| formula | space group | case | functional | result | observed |
|---|---|---|---|---|---|
| wurtzite SiC | - | - | r2SCAN+rVV10 with independent particles and HSE06's gap | ε∞ (IPA) 6.24; constringence 32.3; difference in optical absorption threshold between polarizations 0.19 eV; theoretical maximum solar cell efficiency for a film 500 nm thick 0.0 %; optical absorption coefficient α at 589 nm 0.00 per μm | electronic permittivity 6.84 (along c, long-wavelength limit of Cauchy fit to measured indices) |
| GeS2 | Pmc2_1 | - | r2SCAN+rVV10 with independent particles and HSE06's gap | ε∞ (IPA) 5.66; difference in optical absorption threshold between polarizations 0.86 eV; theoretical maximum solar cell efficiency for a film 500 nm thick 6.7 %; optical absorption coefficient α at 589 nm 0.00 per μm | - |
| WSb2O6 | Fmm2 | gap: HSE06, wavelength: 589, thickness: 500 | r2SCAN+D4 with independent particles and HSE06's gap | ε∞ (IPA) 5.04 | - |
| Cs2Si2Se5 | C2/c | - | r2SCAN+rVV10 with independent particles and HSE06's gap | ε∞ (IPA) 4.59; constringence 14.2; difference in optical absorption threshold between polarizations 0.04 eV; theoretical maximum solar cell efficiency for a film 500 nm thick 2.4 %; optical absorption coefficient α at 589 nm 0.00 per μm | - |